DFT results

C15 HfW$_{2}$ (Fd-3m) / PET-OMAD-S (machine-learned potential) / lowest optical phonon at the zone centre (negative if imaginary) 125.8 cm⁻¹ / mean linear thermal expansion coefficient at 300 K 4.450 10⁻⁶/K / mean Grüneisen parameter at 300 K 1.290 / heat capacity at constant pressure at 300 K 72.18 J/(mol K) / entropy at 298.15 K 109.08 J/(mol K)
defect chalcopyrite CdGa2S4 (I-4), at 3 GPa / PBEsol / lowest optical phonon at the zone centre (negative if imaginary) 82.96 cm⁻¹ / mean linear thermal expansion coefficient at 300 K 6.283 10⁻⁶/K / mean Grüneisen parameter at 300 K 0.576 / heat capacity at constant pressure at 300 K 156.24 J/(mol K) / entropy at 298.15 K 207.76 J/(mol K); vs lab value: CdGa2S4 (I-4) at ambient pressure: heat capacity 162 J/(mol K) (300 K), standard entropy 226.1 J/(mol K) (298 K, heat capacity integration)
ullmannite (NiSbS) / PBEsol / lowest optical phonon at the zone centre (negative if imaginary) 90.96 cm⁻¹ / mean linear thermal expansion coefficient at 300 K 10.20 10⁻⁶/K / mean Grüneisen parameter at 300 K 1.514 / heat capacity at constant pressure at 300 K 71.13 J/(mol K) / entropy at 298.15 K 91.50 J/(mol K); vs lab value: linear thermal expansion coefficient 11.1 10⁻⁶/K (ullmannite, 298 K)
CdZnTe2 (R3m) / PBEsol / lowest optical phonon at the zone centre (negative if imaginary) 33.72 cm⁻¹ / mean linear thermal expansion coefficient at 300 K 7.497 10⁻⁶/K / mean Grüneisen parameter at 300 K 0.774 / heat capacity at constant pressure at 300 K 97.40 J/(mol K) / entropy at 298.15 K 176.88 J/(mol K)
OsO2 (P42/mnm), at 5 GPa / PBEsol / lowest optical phonon at the zone centre (negative if imaginary) 153.6 cm⁻¹ / mean linear thermal expansion coefficient at 300 K 1.610 10⁻⁶/K / mean Grüneisen parameter at 300 K 0.557 / heat capacity at constant pressure at 300 K 53.79 J/(mol K) / entropy at 298.15 K 51.60 J/(mol K); vs lab value: OsO2 (P42/mnm) at ambient pressure: standard entropy 51.882 J/(mol K) (298 K); OsO2 (rutile, P42/mnm) at ambient pressure: linear thermal expansion coefficient 0 10⁻⁶/K (along c, 298 K); OsO2 (tetragonal, P42/mnm) at ambient pressure: heat capacity 57.09 J/(mol K) (298 K)
cubic BaF$_{2}$ (Fm-3m) / PBEsol / lowest optical phonon at the zone centre (negative if imaginary) 182.1 cm⁻¹ / mean linear thermal expansion coefficient at 300 K 18.10 10⁻⁶/K / mean Grüneisen parameter at 300 K 1.696 / heat capacity at constant pressure at 300 K 71.64 J/(mol K) / entropy at 298.15 K 95.40 J/(mol K); vs lab value: Grüneisen parameter 1.57 (CaF2 structure, thermodynamic), heat capacity 71.1 J/(mol K) (300.7 K), standard entropy 96.4 J/(mol K) (298 K)
In$_{2}$PN (P-4m2) / PBEsol / lowest optical phonon at the zone centre (negative if imaginary) 84.94 cm⁻¹ / mean linear thermal expansion coefficient at 300 K 4.604 10⁻⁶/K / mean Grüneisen parameter at 300 K 0.705 / heat capacity at constant pressure at 300 K 86.44 J/(mol K) / entropy at 298.15 K 114.12 J/(mol K)
NbFeSb (F-43m), at 6 GPa / PET-OMAD-S (machine-learned potential) / lowest optical phonon at the zone centre (negative if imaginary) 217.6 cm⁻¹ / mean linear thermal expansion coefficient at 300 K 6.746 10⁻⁶/K / mean Grüneisen parameter at 300 K 1.733 / heat capacity at constant pressure at 300 K 69.12 J/(mol K) / entropy at 298.15 K 83.76 J/(mol K); vs lab value: NbFeSb (F-43m) at ambient pressure: linear thermal expansion coefficient 9 10⁻⁶/K (polycrystal, 99% dense, 300 to 1073 K, push-rod dilatometer)
Zr$_{4}$CN$_{3}$ (Pm-3m) / PET-OMAD-S (machine-learned potential) / lowest optical phonon at the zone centre (negative if imaginary) 198.0 cm⁻¹ / mean linear thermal expansion coefficient at 300 K 6.323 10⁻⁶/K / mean Grüneisen parameter at 300 K 1.640 / heat capacity at constant pressure at 300 K 156.40 J/(mol K) / entropy at 298.15 K 145.84 J/(mol K)
reidite-type HfSiO$_{4}$ / PET-OMAD-S (machine-learned potential) / lowest optical phonon at the zone centre (negative if imaginary) 146.3 cm⁻¹ / mean linear thermal expansion coefficient at 300 K 4.615 10⁻⁶/K / mean Grüneisen parameter at 300 K 1.164 / heat capacity at constant pressure at 300 K 100.98 J/(mol K) / entropy at 298.15 K 85.86 J/(mol K); vs lab value: HfSiO4 (phase not stated): linear thermal expansion coefficient 3.24 10⁻⁶/K (298 to 1273 K)
NbP (I4$_{1}$md) / PBEsol / lowest optical phonon at the zone centre (negative if imaginary) 188.7 cm⁻¹ / mean linear thermal expansion coefficient at 300 K 5.223 10⁻⁶/K / mean Grüneisen parameter at 300 K 1.390 / heat capacity at constant pressure at 300 K 42.74 J/(mol K) / entropy at 298.15 K 41.74 J/(mol K)
LiBaSb (P6$_{3}$/mmc) / PET-OMAD-S (machine-learned potential) / lowest optical phonon at the zone centre (negative if imaginary) 62.38 cm⁻¹ / mean linear thermal expansion coefficient at 300 K 19.27 10⁻⁶/K / thermal expansion coefficient across the c axis at 300 K 22.88 10⁻⁶/K / thermal expansion coefficient along the c axis at 300 K 12.04 10⁻⁶/K / mean Grüneisen parameter at 300 K 1.368 / heat capacity at constant pressure at 300 K 72.18 J/(mol K)
β-KBiS$_{2}$ / PBEsol / lowest optical phonon at the zone centre (negative if imaginary) 72.14 cm⁻¹ / mean linear thermal expansion coefficient at 300 K 18.84 10⁻⁶/K / thermal expansion coefficient across the c axis at 300 K 17.97 10⁻⁶/K / thermal expansion coefficient along the c axis at 300 K 20.57 10⁻⁶/K / mean Grüneisen parameter at 300 K 1.592 / heat capacity at constant pressure at 300 K 97.96 J/(mol K)
MgCdTe$_{2}$ (R3m) / PET-OMAD-S (machine-learned potential) / lowest optical phonon at the zone centre (negative if imaginary) 28.20 cm⁻¹ / mean linear thermal expansion coefficient at 300 K 8.383 10⁻⁶/K / mean Grüneisen parameter at 300 K 0.809 / heat capacity at constant pressure at 300 K 96.36 J/(mol K) / entropy at 298.15 K 173.32 J/(mol K)
α-KHF2 (I4/mcm), at 8 GPa / PET-OMAD-S (machine-learned potential) / lowest optical phonon at the zone centre (negative if imaginary) 64.43 cm⁻¹ / mean linear thermal expansion coefficient at 300 K 23.47 10⁻⁶/K / mean Grüneisen parameter at 300 K 1.764 / heat capacity at constant pressure at 300 K 70.44 J/(mol K) / entropy at 298.15 K 85.48 J/(mol K); vs lab value: KHF2 (I4/mcm) at ambient pressure: standard entropy 104.3 J/(mol K) (298.15 K, evaluated compilation); KHF2 (tetragonal, I4/mcm) at ambient pressure: heat capacity 76.82 J/(mol K) (298 K)
O3-NaRhO$_{2}$ / LDA / lowest optical phonon at the zone centre (negative if imaginary) 187.4 cm⁻¹ / mean linear thermal expansion coefficient at 300 K 10.32 10⁻⁶/K / mean Grüneisen parameter at 300 K 1.379 / heat capacity at constant pressure at 300 K 77.28 J/(mol K) / entropy at 298.15 K 67.84 J/(mol K)